Q: What does r²SCAN0 give for Cs2NaAcCl6 (space group Fm-3m)?
A: The atomic volume is 35 Å³/atom.

Q: What does PBE give for half-Heusler YNiSb (under biaxial strain of +2.4% in the (001) plane)?
A: The atomic volume is 22 Å³/atom.
Experiment gives unstrained YNiSb (F-43m) a volume of 20.96 Å³/atom (diffraction).

Q: What does HSEsol give for RbAu (space group P63/mmc)?
A: The atomic volume is 36 Å³/atom.
Experiment gives RbAu (Pm-3m) a volume of 34.41 Å³/atom (293 K, diffraction).

Q: What does MEAM (force field) give for Ti (space group P6/mmm) (at 8 GPa)?
A: The atomic volume is 17 Å³/atom.
In the lab, Ti (P63/mmc) at ambient pressure shows a volume of 17.64 Å³/atom (diffraction).

Q: What does HSE06+D3 give for Hg3(AsO4)I (space group Cc)?
A: The atomic volume is 18 Å³/atom.

Q: What does MACE-MPA-0+D3(BJ) (machine-learned potential) give for γ-InSe?
A: The atomic volume is 30 Å³/atom.

Task: estimate the r²SCAN+rVV10 result for Cs2KScCl6 (space group P21/c) (without spin polarization).
Answer: atomic volume 32 Å³/atom

Task: estimate the r²SCAN+rVV10 result for NaSrBi (space group P63/mmc).
Answer: atomic volume 33 Å³/atom

Task: estimate the r²SCAN+U result for KScV3O5 (space group Pm).
Answer: atomic volume 11 Å³/atom

Task: estimate the MACE-MPA-0 (machine-learned potential) result for TiAgNiAl (space group P4mm).
Answer: atomic volume 15 Å³/atom

Q: What does WC give for hexagonal diamond Si?
A: The atomic volume is 20 Å³/atom.
In experiments on Si (Fd-3m), the volume is 20.02 Å³/atom (298 K, diffraction).

Task: estimate the r²SCAN result for Nb3Ga2 (space group P4/mbm).
Answer: atomic volume 17 Å³/atom
In the lab, Nb3Ga2 (P4/mbm) shows a volume of 16.77 Å³/atom (diffraction).